We ran HSE on NbAuIn$_{2}$ intermetallic (P4/mmm) and found that its softest optical mode frequency at q = 0 (negative if unstable) is 77.80 cm-1. When rubidium cadmium chromium chloride (Rb$_{3}$Cd$_{2}$CrCl$_{9}$) (C2/m) is calculated with r2SCAN+U+rVV10, the magnetization M is 0.27 Bohr magnetons per atom. We ran r²SCAN on HfFe$_{4}$Ag intermetallic (F$\bar{4}$3m) and found that its E$_{f}$ is 0.00 eV/atom. We ran r2SCAN+rVV10 on C$_{9}$H$_{13}$AgBr$_{2}$N$_{4}$S (P$\bar{1}$) and found that its ΔE$_{hull}$ is 214 meV atom⁻¹, its crystal binding energy relative to isolated atoms is 4.39 eV/atom and its calculated density is 2.22 g/cm^3. We ran r²SCAN on FrSr2IO6 (R3) and found that its ΔE$_{hull}$ is 76 meV atom⁻¹, its calculated density is 5.65 g/cm^3 and its formation energy E$_{f}$ calculated with spin–orbit coupling (SOC) is -1.786 eV/atom. When K$_{2}$Li$_{2}$SeS (P4mm) is calculated with r²SCAN, the ΔE$_{hull}$ is 6 meV atom⁻¹, the crystal binding energy relative to isolated atoms is 3.14 eV/atom and the calculated density is 2.45 g/cm^3. When PrMgSn intermetallic (Pnma) is calculated with r²SCAN (remark: 4f moments left out), the fractional change in magnetic moment per fractional change in volume is 0.23 and the bulk modulus is 56.2 GPa. We ran r²SCAN on Cr$_{2}$Ni$_{9}$Al intermetallic (P4/mmm) and found that its cell volume per atom is 11.0 A^3/atom. When Sn2Te2Se (Cmc21) (-2.25% uniaxial strain along [100]) is calculated with HSE, the calculated band gap E$_{g}$ is 0.00 eV. When Mo13O33 (P1) is calculated with r2SCAN+U shifted to the HSE06 gap, the refractive index n for 589 nm light polarised at 29° to the c axis is 2.20, the refractive index for 589 nm light polarised at an angle of 28° to the b-axis is 2.36 and the refractive index at 589 nm for light polarized at 12° to a is 2.38. We ran r2SCAN-L on NbSnS$_{2}$Se$_{2}$ (C2/m) (+1.5% [010]/[001] shear strain) and found that its electronic density of states near the Fermi level (within about 0.2 eV) is 0.441 states/eV per atom. When β-As$_{2}$Te$_{3}$ is calculated with r2SCAN + spin-orbit coupling (remark: The undoped crystal's own electrons and holes change the coefficient by 10 μV/K or more up to 10¹⁸ per cm³ at 300 K, up to 10¹⁹ at 600 K and up to 10²⁰ at 900 K, and the second set's often at heavier doping and lower temperature too. Those values, of which some even have their sign reversed, hang on the gap, and on giving electrons and holes the same relaxation time. r2SCAN usually makes a gap too narrow. HSE06 gives these bands a gap of 0.38 eV), the intrinsic a-axis thermopower at 300 K is -151 μV K⁻¹, the intrinsic a-axis thermopower at 600 K is -94 μV K⁻¹, the intrinsic a-axis thermopower at 900 K is -77 μV K⁻¹, the undoped thermopower at 300 K with ∇T along c is 103 μV K⁻¹, the undoped thermopower at 600 K with ∇T along c is 75 μV K⁻¹ and the undoped thermopower at 900 K with ∇T along c is 26 μV K⁻¹. We ran r²SCAN on the Mössbauer signal from 121Sb nuclei in cubic Li$_{3}$Sb and found that its isomeric shift of Sb referred to InSb is 1.91 mm/s and its Sb Mössbauer quadrupole coupling constant e²qQ is 0.00 mm/s. When LaPtGa$_{4}$ intermetallic (Cmcm) is calculated with r²SCAN, the CIELAB lightness L* is 83, the CIELAB a* (+ red, − green) is 0.00, the b* value is 3 and the metric chroma C*$_{ab}$ is 3. When γ-MnO$_{2}$ (C2/m) is calculated with HSE, the largest unsigned sphere-projected magnetic moment among manganese sites is 2.62 μB. As measured, MnO2 (rutile, P42/mnm) has an ordered moment of 2.34 μB (for Mn, neutron scattering). We ran r²SCAN on strontium nickel palladium antimonide (SrNiPdSb$_{2}$) (P4/nmm) and found that its calculated band gap E$_{g}$ is 0.00 eV. We ran r²SCAN on CrIrAl5 (P4/mmm) and found that its unscreened plasma energy of the conduction electrons is 4.80 eV, its lowest bare plasma energy over all polarisations is 3.81 eV, its lowest plasmon energy ħω_pl is 17.74 eV, its −ε′/ε″ (633 nm) is 0.09, its solar absorptivity of the opaque material is 43 % and its visible transmittance T$_{vis}$ at a film thickness of 10 nm is 25 %. When platinum tin sulfide (PtSnS$_{4}$) (P2/m) (300 K) is calculated with r2SCAN+rVV10, the third-order force as a percentage of the second-order force for classical thermal displacements is 14, the 100 × τ$_{4ph}$⁻¹/τ$_{total}$⁻¹ for heat-carrying modes is 4 and the coherence contribution to lattice thermal conductivity in percent is 0.00. When zirconium boride (Zr$_{3}$B$_{4}$) (Immm) is calculated with SOGGA11, the electronic density of states near the Fermi level (within about 0.2 eV) is 0.493 states/eV per atom. We ran HSE on the (201) surface of TlF (Pbcm) (ending in Tl over F, Tl and F, from the bulk band edges) and found that its E$_{vac}$ − E$_{CBM}$ is 2.55 eV. When 4H-SnS$_{2}$ (at 4 GPa) is calculated with mTASK, the calculated band gap E$_{g}$ is 1.86 eV. In experiments on SnS2 (4-layer polytype, P63mc) at ambient pressure, the band gap is 2.22 eV (optical absorption). We ran r²SCAN on thallium barium oxide (Tl$_{4}$Ba$_{3}$O$_{9}$) (R3) and found that its density-of-states mass of conduction electrons is 0.29 m_e, its conduction band effective density of states N$_{c}$ at 300 K is 4e+18 per cm³, its splitting between the lowest and second-lowest conduction bands is 2.24 eV, its hole mass is 1.8 m_e, its density-of-states mass m$_{d}$* for holes is 7.4 m_e and its VB effective density of states at 300 K is 5e+20 per cm³. We ran r2SCAN+U on indium chromium fluoride (In$_{3}$CrF$_{6}$) (Pnnm) and found that its modulus of rigidity (G) is 9 GPa and its Young's modulus is 24 GPa. We ran r2SCAN+rVV10 on the 1L SnSe/TaN(110) interface (remark: the sheet didn't stay whole) and found that its unrelaxed work of separation W$_{sep}$ is 3.795 J m⁻². We ran GGA-PBEsol on gold zinc germanide (Au$_{4}$ZnGe) (Fddd) and found that its electronic density of states near the Fermi level (within about 0.4 eV) is 0.367 states/eV per atom, its polycrystalline shear modulus in the Voigt-Reuss-Hill approximation is 15.72 GPa, its isotropic Young's modulus in the Voigt–Reuss–Hill (VRH) scheme is 44.64 GPa, its Voigt-Reuss-Hill Poisson ratio ν$_{VRH}$ is 0.420, its polycrystalline longitudinal sound velocity is 2.774 km/s and its transverse acoustic velocity v$_{T}$ in polycrystalline form is 1.032 km/s. When BaPb$_{2}$TeO$_{6}$ (P2$_{1}$/c) is calculated with r²SCAN, the E$_{f}$ is -1.66 eV/atom. We ran r2SCAN + spin-orbit coupling on radium copper oxide (Ra$_{2}$Cu$_{2}$O$_{3}$) (C2/m) and found that its spin splitting ΔE$_{VB}$ is 0.00 meV, its valence-band linear Rashba/Dresselhaus spin-splitting coefficient is 0.00 eV Å, its conduction band spin-splitting energy is 0.00 meV and its spin-splitting coefficient α for conduction electrons is 0.00 eV Å. When strontium copper oxide (Sr$_{2}$CuO$_{3}$) (Immm) is calculated with r2SCAN+U, the E$_{f}$ is -2.38 eV/atom. When Ti3MoNi (Cmcm) is calculated with r²SCAN, the mean imaginary relative permittivity ε″ due to interband transitions in the 800–2500 nm range is 60.9, the volume-normalized absorption cross-section of a small spherical particle in water, averaged over λ = 700–1350 nm is 3.3 μm² per μm³ and the volume-normalized absorption cross-section of a small spherical particle in water, averaged over λ = 400–700 nm is 10.4 μm² per μm³. We ran r²SCAN on Rh$_{6}$Ir$_{2}$Pt intermetallic (C2/m) and found that its D(E$_{F}$) is 1.19 per eV per atom. We ran r2SCAN+rVV10 on the Hf$_{3}$Si$_{2}$(110)/LaMg$_{2}$(110) interface and found that its work of separation is 2.91 J m⁻², its shortest interatomic distance across the interface is 2.52 Å and its work function difference (Hf$_{3}$Si$_{2}$ minus LaMg$_{2}$) is 1.27 eV. When the 1L BiOI/Mg(0001) interface is calculated with r2SCAN+rVV10, the unrelaxed work of separation W$_{sep}$ is 0.252 J m⁻², the interface distance d is 3.522 Å, the contact work function is 3.901 eV and the sheet-induced vacuum level shift is 0.308 eV.